- delafossite CuScO2 in R-3m: r2SCAN+rVV10 frequency of the lowest-lying optical mode 138 1/cm, wavenumber of the highest vibrational mode at the Brillouin zone center with TO–LO splitting 754 1/cm
- InB7N8 in Amm2, at 1 GPa: GFN1-xTB (tight binding) mean atomic volume 10.7 Å³ per atom
- Cs2SiTe3 in C2/m: HSE06 computed minimum vertical gap between the valence and conduction bands 1.95 eV
- orthorhombic LiSnAsTe in Pca2₁: PBEsol mean atomic volume 28.9 Å³ per atom
- wurtzite BP in P63mc, +2% biaxial strain in the (0001) plane: HSE06 computed smallest valence-to-conduction band gap at the same k-point 3.533 eV [experiment: BP (F-43m): smallest direct gap 4.25 eV (film, photo- and electroreflectance)]
- monoclinic BeHF in C2: r2SCAN+rVV10 enthalpy of formation -1.78 eV/atom
- Bi2Sb4Te9 in Cm, sheet, 2 layers: PBE+D3(BJ) cleavage energy 0.45 J m-2
- Hg2TaOF4 in P-1: r2SCAN+rVV10 D_calc 8.20 g/cm³, formation energy ΔEcp relative to the most competing phases 14 meV/atom, energy of cohesion 4.52 eV/atom